{"formula": "Cs2I6LiY", "sg": "Fm-3m", "xc": "HSE12s", "calculated smallest direct gap [eV]": 4.066}
{"formula": "orthorhombic InO3Y", "case": "(001) face, 8.2 Å film", "xc": "DFT (r2SCAN)", "calculated smallest direct gap [eV]": 2.499}
{"formula": "Ga2Te5", "sg": "Cmc21", "xc": "HSE06+D3(BJ)", "calculated smallest direct gap [eV]": 1.245, "lab value": "Ga2Te5 (I4/m): smallest direct gap 1.36 eV (film, optical absorption corrected for scattering)"}
{"formula": "K2SSbScTe3", "sg": "Pm", "case": "-2.4% uniaxial strain along [001]", "xc": "TASK", "calculated smallest direct gap [eV]": 2.158}
{"formula": "HfSe4Ti", "sg": "P2/m", "case": "+1% biaxial strain in the (100) plane", "xc": "HSEsol", "calculated smallest direct gap [eV]": 0.667}
{"formula": "GeI4", "sg": "I-42m", "xc": "HSE06+D3", "calculated smallest direct gap [eV]": 3.032}
{"formula": "Al2GaN3", "sg": "I4/mmm", "case": "at 5 GPa", "xc": "r2SCANh", "calculated smallest direct gap [eV]": 5.261, "lab value": "Al2GaN3 (alloy, P63mc): band gap 4.87 eV (film, optical transmittance and reflectance)"}
{"formula": "GeMgSe2", "sg": "P63mc", "xc": "hybrid DFT (HSE06)", "calculated smallest direct gap [eV]": 2.600}
{"formula": "AlGa3InP5", "sg": "R3m", "xc": "DFT (LDA)", "calculated smallest direct gap [eV]": 0.950}
{"formula": "In7PAs6", "sg": "R3m", "case": "at 6 GPa", "xc": "WC", "calculated smallest direct gap [eV]": 0.203}
{"formula": "Al3GaInP5", "sg": "Imm2", "case": "-1% biaxial strain in the (001) plane", "xc": "DFT (PBEsol)", "calculated smallest direct gap [eV]": 1.466}
{"formula": "kesterite Cu2ZnGeS4", "sg": "I-4", "xc": "DD-r2SCANH", "calculated smallest direct gap [eV]": 1.868, "lab value": "band gap 2.25 eV (single crystal, spectroscopic ellipsometry at room temperature)"}
{"formula": "Cl5Cs2Tl", "sg": "I4mm", "xc": "hybrid DFT (HSE06)", "calculated smallest direct gap [eV]": 3.699, "median optical transition energy [eV]": 10.51}
{"formula": "Al4PAsSb2", "sg": "P3m1", "xc": "AM05", "calculated smallest direct gap [eV]": 0.325}
{"formula": "Cd7S2Se2Te3", "sg": "R3m", "case": "on the lattice of Hg7S2Se2Te3", "xc": "PBEsol+D3(BJ)", "remark": "doubtful: the gap is so narrow that the bands may be crossed or inverted", "calculated smallest direct gap [eV]": 0.021}
{"formula": "C9H3Cl2NO2S", "sg": "C2/c", "xc": "HSE06+D3(BJ)", "calculated smallest direct gap [eV]": 3.707}
{"formula": "FLaTe", "sg": "R-3m", "xc": "AM05", "calculated smallest direct gap [eV]": 1.405}
{"formula": "GaLiSe4Sn", "sg": "I-4", "xc": "hybrid DFT (HSE06)", "calculated smallest direct gap [eV]": 2.471, "hole effective mass (harmonic mean over directions) [m_0]": 0.496}
{"formula": "C9H4ClN3S2", "sg": "P21/c", "xc": "HSE06+D3", "calculated smallest direct gap [eV]": 2.572}
{"formula": "As4CaMg5", "sg": "P-3m1", "xc": "DFT (PBEsol)", "calculated smallest direct gap [eV]": 1.170}
{"formula": "beta-GaS", "case": "+1.5% uniaxial strain along [11-20], other dimensions held", "xc": "MS1", "calculated smallest direct gap [eV]": 2.133, "lab value": "unstrained GaS (hexagonal layered, P63/mmc): smallest direct gap 3.1 eV"}
{"formula": "CaO3", "sg": "Aea2", "case": "+1.5% biaxial strain in the (001) plane, other dimensions held", "xc": "hybrid DFT (HSE06)", "calculated smallest direct gap [eV]": 4.647}
{"formula": "CsI6Pb2Rb", "sg": "Pmn21", "xc": "DSH", "calculated smallest direct gap [eV]": 3.810}
{"formula": "ZnS", "sg": "P63/mmc", "xc": "hybrid DFT (HSE06)", "calculated smallest direct gap [eV]": 3.034, "median optical transition energy [eV]": 7.354, "lab value": "ZnS (zincblende, F-43m): band gap 3.7 eV (300 K)"}
{"formula": "Ag3AsK3Sb", "sg": "R3m", "case": "at 3 GPa", "xc": "evGW0@PBEsol", "calculated smallest direct gap [eV]": 1.508, "median optical transition energy [eV]": 3.485}
{"formula": "BaS4Sr3", "sg": "P4/mmm", "xc": "hybrid DFT (HSE06)", "calculated smallest direct gap [eV]": 3.289}
{"formula": "AgFPbTe", "sg": "P4/nmm", "xc": "DFT (LDA)", "calculated smallest direct gap [eV]": 1.215}
{"formula": "HfMgN2", "sg": "R-3m", "case": "at 2.5 GPa", "xc": "SCAN0", "calculated smallest direct gap [eV]": 4.544}
{"formula": "AlHfTaO6", "sg": "P42nm", "xc": "DFT (PBEsol)", "calculated smallest direct gap [eV]": 2.825}
{"formula": "Ge5N8Si", "sg": "Pm", "xc": "GW (G0W0 from r2SCAN)", "calculated smallest direct gap [eV]": 4.631}
{"formula": "Ca2O6Os", "sg": "P-3", "case": "on the lattice of Sr2OsO6", "xc": "DFT (LDA)", "calculated smallest direct gap [eV]": 0.962}
{"formula": "STeZn2", "sg": "P3m1", "case": "-1.2% biaxial strain in the (11-20) plane", "xc": "HISS", "calculated smallest direct gap [eV]": 1.558, "strain energy [meV atom⁻¹]": 2.559, "average of the two in-plane principal stresses (tension taken as positive) [GPa]": -1.437}